DFT results

1. KNpN₂ (space group C2/m), at 300 K: DFT (r2SCAN) intragranular κ_lat along the a axis (grain size 100 nm) 10 W/m-K, κL along b in a single 100 nm grain 6.8 W/m-K, grain-interior phonon thermal conductivity parallel to c at 100 nm grain size 2.8 W/m-K
2. SiGe(110) (F4̄3m)/InAs(110) (F4̄3m): r2SCAN+rVV10 with HSE06 band edges valence band discontinuity ΔEv (positive if higher in the film) 0.92 eV, conduction band discontinuity ΔEc (positive if higher in the film) 1.64 eV
3. Sn₃(AsO₄)F₃ (space group R3): r2SCAN + spin-orbit coupling valence-band spin splitting 9 meV, conduction-band spin splitting 61 meV
4. WNbS₂Se₂ (space group P6̄m2): HSE06+D3(BJ) volume 18.5 Å3/atom
5. Al8Ge (space group I4/mmm), interstitial Ne: DFT (r2SCAN) (remark: sensitive to the k-mesh, with the framework broken) Ne–host binding energy for a single guest atom -4.28 eV
6. NH₂TeF₅ (space group P2₁): r2SCAN+rVV10 closest N–H contact distance 1.02 angstrom, closest Te–F contact distance 1.85 angstrom
7. monoclinic lithium metavanadate (space group C2/c): DFT (r2SCAN) hole effective mass mh* at 7° from the (100) normal 3.4 m_0, hole mass along the b-axis 6.3 m_0, hole band mass in a direction inclined at 7° to [001] 22 m_0
8. Yb(OH)₂Cl (space group P2₁/m): r2SCAN+rVV10 shifted to the HSE06 gap refractive index for 589 nm light polarised at an angle of 35° to the a-axis 1.76, refractive index along the b axis at 589 nm 1.82, n (λ = 589 nm, E at 19° to c) 1.83
9. LaAgOTe (space group P4/nmm), lanthanum-on-silver antisite defect: r2SCAN with HSE06 band edges transition level ε(+2/+1) measured from the VBM 1.32 eV, transition level ε(+2/+1) measured down from the CBM 1.07 eV, transition level ε(+1/0) measured from the VBM 1.58 eV, transition level ε(+1/0) measured down from the CBM 0.82 eV, transition level ε(0/-1) measured from the VBM 1.65 eV, transition level ε(0/-1) measured down from the CBM 0.75 eV
10. CaF2-type platinum dialuminide, -3.6% uniaxial strain along [001]: MEAM (force field) lowest zone-center optical phonon frequency (negative if imaginary) 301.7 cm⁻¹
11. Sr₃NbO₆ (space group P2₁/c): DFT (r2SCAN) elastic constant C44 50.2 GPa, elastic constant C55 41.2 GPa, elastic constant C66 46.8 GPa, elastic constant C15 7.1 GPa, elastic constant C25 -16.6 GPa, elastic constant C35 13.8 GPa
12. HfZrGeN (space group P-6m2): DFT (r2SCAN) E_form -1.24 eV per atom
13. Nd3BeAlSe3S4 (space group P63mc): DFT (r2SCAN) E_form -1.90 eV per atom
14. tantalum phosphide (TaP) (space group I4₁md): DFT (PBEsol) lowest zone-center optical phonon frequency (negative if imaginary) 144.5 cm⁻¹
15. Nb2Pd3Se8 (space group Pbam), Nb on Pd's site, site 4g at 0.14 0.28 0: hybrid DFT (HSE06) transition level ε(+1/0) measured from the VBM 0.88 eV, transition level ε(+1/0) measured down from the CBM 0.13 eV
16. 211 MAX phase vanadium aluminum carbide: BEEF-vdW modulus of elasticity in shear (isotropic) 132 GPa, E (polycrystalline average) 316 GPa, orientation-averaged Poisson's ratio 0.197, elastic constant C11 334 GPa, elastic constant C12 75.3 GPa, elastic constant C13 106 GPa [expt.: shear modulus 116 GPa (polycrystal, ultrasonic speeds of sound), Young's modulus 277 GPa (polycrystal, sound velocity), Poisson's ratio 0.2 (211 MAX phase)]
17. Sr₃Pt₄Ga₄ (space group Immm): DFT (r2SCAN) interband part of Im ε(ω) at a photon energy of 0.5 eV 77, interband part of Im ε(ω) at a photon energy of 0.75 eV 36, interband part of Im ε(ω) at a photon energy of 1 eV 23, interband part of Im ε(ω) at a photon energy of 1.25 eV 19, interband part of Im ε(ω) at a photon energy of 1.5 eV 18, interband part of Im ε(ω) at a photon energy of 2 eV 13
18. TaCrNi₆ (space group Pmm2): DFT (r2SCAN) (remark: metallic, and in good metals electrons carry most of the heat) ratio of bulk modulus to shear modulus 2.48, longitudinal sound velocity vL 5.63 km/s, shear sound velocity 2.88 km/s, average speed of sound 3.23 km/s, TD 426 K, minimum lattice thermal conductivity 1.2 W/m-K
19. BiNbO₄(010) (Pnna)/YTaO₄(001) (P2/c): r2SCAN+rVV10 with HSE06 band edges valence band discontinuity ΔEv (positive if higher in the film) 2.63 eV, conduction band discontinuity ΔEc (positive if higher in the film) 1.14 eV
20. ordered GaAs₀.₈₇₅P₀.₁₂₅ (space group F4̄3m): DFT (r2SCAN) largest linear electro-optic coefficient 2.48 pm/V, maximum n³r 93.9 pm/V, maximum electro-optic figure of merit n³r/ε (ε along the field) 7.09 pm/V, refractive index n 3.356 [expt.: GaAs0.875P0.125 (alloy): refractive index 3.35 (polycrystal, at 1030 nm, 87 K, Se- or Te-doped, n~1e18 cm-3)]
21. Ni₃S₂(101̄1) (R32)/Co₂FeGa(100) (Fm3̄m): r2SCAN+rVV10 interface separation energy 3.10 J/m², shortest distance across the interface 2.14 angstrom, ΔΦ (film relative to the substrate) 0.441 eV
22. RbGe₃As₃ (space group Pnma), hydrogen in an interstitial position, in the growth that favours it most: r2SCAN+rVV10 with HSE06 band edges (remark: further charges may be stable) ΔHf (EF = E_VBM + Eg/2) 1.14 eV
23. ordered Hg₀.₅Zn₀.₅Se (space group Pmn2₁), at 300 K: r2SCAN+rVV10 phonon frequency at which cumulative κ_lat reaches 50% of the total 48 cm⁻¹, phonon frequency at which cumulative κ_lat reaches 90% of the total 101 cm⁻¹
24. MgZr₄O₉ (space group P4/n): hybrid DFT (HSE06) volume 11.3 Å3/atom